DFT results

[r2SCAN meta-GGA] CoNbP₂ (space group P6₃/mmc, no. 194): volume = 14 Å3/atom
[LAK] TiSi₂ (titanium disilicide) (space group Fm3̄m, no. 225): DOS near EF (about ±0.2 eV) = 1.104 states/eV per atom, mean carrier speed at the Fermi energy = 3.609 10⁵ m/s, structural energy difference relative to the Fddd form = 726.3 meV/atom
[derived from perturbation theory for the dielectric response (r2SCAN)] ZrBr₄ (zirconium tetrabromide) (space group Cmmm, no. 65): maximum principal refractive index n_max = 2.14, largest principal value of Z*(Zr) = 6.05 e
[r2SCAN+rVV10] RuSbU (space group P6̄2m, no. 189): ρ_calc = 12.23 g/cm3, energy relative to competing phases = 25 meV/atom, cohesion energy = 5.65 eV/atom, N(EF) = 0.68 per eV per atom
[r2SCAN+rVV10] AsTe₃Zr₃ (space group P6₃/m, no. 176): plasma frequency maximized over polarization directions = 2.65 eV, plasma frequency anisotropy ωp,max/ωp,min = 1.81
[DFT (PBEsol)] BCsLi₂N₂ (space group I4/mmm, no. 139): ρ_calc = 3.86 g/cm3
[GW (G0W0 from PBE)] rutile-type magnesium hydride: calculated band gap Eg = 5.6 eV
[PET-OMat-S (machine-learned potential)] AlGa₂InP₄ (space group Cm, no. 8): volume = 22 Å3/atom
[DFT (PBEsol)] PdPtW (space group Imm2, no. 44) (remark: without LO-TO splitting): maximum zone-center phonon frequency (no LO-TO splitting) = 217 1/cm
[the learned potential PET-OMATPES, at its own relaxed structure and not DFT's] O₃PbV (space group C2/c, no. 15): MLIP-relaxed volume = 15.66 Å3/atom, MLIP formation energy (MLIP-relaxed structures) = -1.934 eV/atom, MLIP energy above competing phases (MLIP-relaxed structures) = 178 meV/atom; vs expt.: O3PbV (P4mm): volume 13.49 Å³/atom (293 K, diffraction)
[r2SCAN+U] F₇Fe₂LiNi (space group P1̄, no. 2): largest atomic magnetic moment = 3.44 Bohr magnetons, saturation magnetisation μ_0M_s = 0.55 T, energetic preference for ferromagnetism over the lowest-lying alternative ordering = -12 meV per magnetic atom
[r2SCAN meta-GGA] CdKSb (space group P6₃/mmc, no. 194): ρ_calc = 4.37 g/cm3, energy relative to competing phases = 9 meV/atom, cohesion energy = 2.01 eV/atom
[r2SCAN+rVV10] GaZrSe (space group P4/nmm): ρ_calc = 6.92 g/cm3, energy relative to competing phases = 22 meV/atom, N(EF) = 0.49 per eV per atom
[HSE06 hybrid DFT] CrFO₃Rb (space group Cc, no. 9): calculated smallest direct gap = 4.34 eV
[DFT (PBEsol)] Li2MgPb (space group Fm-3m): calculated band gap Eg = 0.0 eV
[PBE+D4] calcite-type magnesium carbonate, (0001) in-plane biaxial strain of +0.5%: directionally averaged hole effective mass (harmonic mean) = 3.650 m_0, strain energy per atom = 0.426 meV/atom, mean in-plane stress σ∥ (positive = tensile) = 1.358 GPa